Computed values

compound; space group; case; measured; theory; remark; maximum zone-center phonon frequency (no LO-TO splitting) [cm-1]
C₃Hf₂Zr; No. 164; -; -; PET-OMAD-S (machine-learned potential); without LO-TO splitting; 642
RbCuO; Cmcm; -; -; r2SCAN+rVV10; without LO-TO splitting; 634
B₂PdW₂; No. 71; -; -; PBEsol; without LO-TO splitting; 802
zinc-blende InP; F-43m; -; highest zone-centre phonon = 306.9 cm⁻¹ (zinc blende (B3), confocal micro-Raman); GFN1-xTB (tight binding); without LO-TO splitting; 333
magnesium silicon arsenide; No. 166; -; -; PBEsol; without LO-TO splitting; 263
AlB₂P₂Sb; No. 156; -; -; PET-OMAD-S (machine-learned potential); without LO-TO splitting; 706
Cu₂La; No. 191; external pressure of 10 GPa; -; PBEsol; without LO-TO splitting; 219
rock-salt titanium monocarbide; No. 225; ε_biax = +1.6% in the (110) plane; -; GFN1-xTB (tight binding); without LO-TO splitting; 378
calcite-type scandium borate; No. 167; -; -; r²SCAN; without LO-TO splitting; 1235
γ-titanium aluminide; -; -; -; PET-OMAD-S (machine-learned potential); without LO-TO splitting; 304
beta-cesium tin tribromide; -; -; -; r2SCAN+rVV10; without LO-TO splitting; 155
delafossite copper(I) aluminate; No. 166; external pressure of 8 GPa; CuAlO2 (rhombohedral delafossite, R-3m) at ambient pressure: highest zone-centre phonon = 767.2 cm⁻¹ (Raman spectroscopy); PBEsol; without LO-TO splitting; 789
CdSe₄SiTl₂; No. 121; -; -; r2SCAN+rVV10; without LO-TO splitting; 400
RhGa3; Pm-3m; -; -; PBEsol; without LO-TO splitting; 193
CaY; Pm-3m; -3% uniaxial strain along [110], other dimensions held; -; PET-MAD-S 1.6 (machine-learned potential); without LO-TO splitting; 185
GeNaZn; No. 129; -; -; PBEsol; without LO-TO splitting; 196
AsCd₂Li₂N; No. 160; -; -; PET-OMat-S (machine-learned potential); without LO-TO splitting; 402
Al₂PSb; No. 156; -; -; PET-OMAD-S (machine-learned potential); without LO-TO splitting; 399
AlCuTi; No. 216; -; -; LDA; without LO-TO splitting; 321
rock-salt SnTe; Fm-3m; -; zone-centre TO phonon = 25.8 cm⁻¹ (rock salt, 4 K); PBEsol; without LO-TO splitting; 35
alpha-Sn; Fd-3m; +2% uniaxial strain along [111]; Sn (diamond cubic (alpha-Sn), Fd-3m): highest zone-centre phonon = 198 cm⁻¹ (film, 300 K, Raman spectroscopy); GFN1-xTB (tight binding); without LO-TO splitting; 213
InBPAs; P3m1; -; -; PET-MAD-S 1.6 (machine-learned potential); without LO-TO splitting; 687
HfN₄NbTi₂; No. 187; -; -; r²SCAN; without LO-TO splitting; 682
Na2Te; Fm-3m; -; -; PBEsol; without LO-TO splitting; 160
BiTbTe₃; No. 160; -; -; r2SCAN+rVV10; without LO-TO splitting; 154
aluminum orthovanadate; No. 63; -; -; r2SCAN+rVV10; without LO-TO splitting; 990
GaAl3N4; P-4m2; -; -; PBEsol; without LO-TO splitting; 815
C₂Hf₂NTa; No. 164; -; -; PBEsol; without LO-TO splitting; 654
AuTeTl; No. 198; -; -; r²SCAN; without LO-TO splitting; 131
YGaN2; P-4m2; -; -; LAK; without LO-TO splitting; 608
Ga₂NbRu; No. 119; cell parameters taken from NbRuAl₂; -; PBEsol; without LO-TO splitting; 232
Nb4Al2CN; P-3m1; -; -; PET-MAD-S 1.6 (machine-learned potential); without LO-TO splitting; 629